Simulation summary

| compound | space group | system | functional | remark | net spin moment [μB/atom] | observed |
|---|---|---|---|---|---|---|
| TaMn8Ru3 | P3m1 | - | r²SCAN | - | 0.00 | - |
| fergusonite CeNbO$_{4}$ | - | - | r²SCAN+U | - | 0.17 | - |
| ZrTi$_{2}$Ni$_{3}$As | Pmm2, #25 | - | r²SCAN | the magnetic order is undecided | 0.02 | - |
| Hf$_{2}$Mn | C2/m, #12 | keeping the Hf$_{2}$Mo lattice | HSE12s | - | 1.35 | - |
| GaTiO$_{3}$ | P$\bar{3}$1m, #162 | - | r²SCAN | - | 0.00 | - |
| MoRhCoCu | F$\bar{4}$3m, #216 | - | PBEsol | not the ground state | 0.25 | - |
| MgV$_{4}$S$_{8}$ | P$\bar{1}$, #2 | - | r²SCAN | - | 0.46 | - |
| La$_{4}$Mn$_{5}$Si$_{4}$O$_{22}$ | C2/m, #12 | - | r²SCAN+U | - | 0.00 | - |
| Sr$_{3}$Be$_{2}$O$_{5}$ | P2$_{1}$/c, #14 | - | r²SCAN | - | 0.00 | - |
| Zr2TiTe4 | C2/m | - | r²SCAN+rVV10 | - | 0.00 | - |
| Nb(HPO$_{3}$)$_{2}$ | P$\bar{1}$, #2 | - | r²SCAN+rVV10 | - | 0.00 | - |
| Ca$_{4}$ScMg$_{5}$ | P4/mmm, #123 | - | r²SCAN | - | 0.03 | - |
| Mn$_{3}$O$_{3}$(AsO$_{4}$) | Cm, #8 | - | r²SCAN | - | 1.09 | - |
| TaWCo$_{6}$ | P$\bar{6}$m2, #187 | - | r²SCAN | - | 0.00 | - |
| MnPtCu$_{4}$ | C2/m, #12 | - | r²SCAN | - | 0.00 | - |
| BiFe$_{2}$F$_{9}$ | P321, #150 | - | r²SCAN | not the ground state | 0.83 | - |
| U$_{2}$Np$_{3}$TaN$_{6}$ | C2/m, #12 | - | r²SCAN | - | 0.72 | - |
| LiAlSnS$_{4}$ | I$\bar{4}$, #82 | - | rev-vdW-DF2 | - | 0.00 | - |
| FePt6Cu | I4/mmm | - | PBEsol | - | 0.00 | FePt6Cu (alloy, Pm-3m): saturation moment per atom = 0.5125 μB (5 K, SQUID magnetization at 5 T) |
| trirutile-type NiTa$_{2}$O$_{6}$ | - | - | vdW-DF-cx | in its own antiferromagnetic order | 0.00 | - |
| VNi$_{9}$Sn$_{2}$ | P4/mmm, #123 | - | r²SCAN | - | 0.00 | - |
| Mg$_{4}$CrRh$_{5}$ | P4/mmm, #123 | - | r²SCAN | - | 0.00 | - |
| CeBiBr$_{6}$ | C2/m, #12 | - | r²SCAN+rVV10 | - | 0.00 | - |
| Ni8GaB15O32 | P1 | - | r²SCAN+U | - | 0.00 | - |